Calculated properties

Calculations on Be2UO5 (R-3m) with r2SCAN+rVV10 yield a magnetic moment per atom of 0.00 μ_B/atom.
With rev-vdW-DF2, we obtain for zinc-blende InP (F-43m) (+1.5% uniaxial strain along [001]) (remark: doubtful: the gap is so narrow that the bands may be inverted) an electron band mass of 0.02 m_e. In experiments on unstrained InP (F-43m), the electron mass is 0.08 m_e (300 K).
Calculations on tetragonal Cs₃CrO₄F (I4/mcm) with DFT-PBE yield a mass density of 4.24 g/cm^3, an energy relative to competing phases of 1 meV atom⁻¹ and an atomization energy per atom of 4.40 eV per atom.
Calculations on orthorhombic Li₅CuTe₃ (Imm2) with hybrid DFT (HSE06) yield a calculated band-gap energy of 2.75 eV.
Calculations on Ce3Co8P6 (Amm2) with DFT (r2SCAN) yield a ΔHf of -0.86 eV per atom.
With DFT-PBE, we obtain for cubic LiCoSn (F-43m) a mass density of 5.86 g/cm^3, an energy relative to competing phases of 311 meV atom⁻¹, an atomization energy per atom of 3.18 eV per atom and a DOS at EF of 0.68 per eV per atom.
Calculations on hexagonal close-packed La with DFT-PBE yield a mean density of states in a window of roughly ±0.2 eV centred on EF of 2.038 states/eV per atom and a mean magnitude of the group velocity on the Fermi surface of 3.252 10⁵ m/s.
With rigid-ion Morse (force field), we obtain for monoclinic GeO₂ (C2/c) a mean atomic volume of 14.2 Å³/atom. Experimentally, GeO2 (P42/mnm) has a volume of 9.20 Å³/atom (diffraction).
With the learned potential PET-MAD, at its own relaxed structure and not DFT's, we obtain for PdAu2Te3 (P63/mcm) a mean atomic volume of the MLFF-optimized structure of 24.06 Å³/atom, a ML-potential energy of formation for structures optimised with the same potential of -0.051 eV per atom and an energy relative to competing phases from a machine-learning potential at its own optimized geometries of 155 meV atom⁻¹.
With DFT (r2SCAN), we obtain for tetragonal TcAlGe (I4mm) a mean atomic volume of 14.1 Å³/atom.
Calculations on La3Zn3SbSi2O14 (P321) with hybrid DFT (HSE06) yield a ΔHf of -2.64 eV per atom.
Calculations on cubic AgRuO₃ (Fd-3m) with DFT (r2SCAN) yield a mean atomic volume of 12.9 Å³/atom.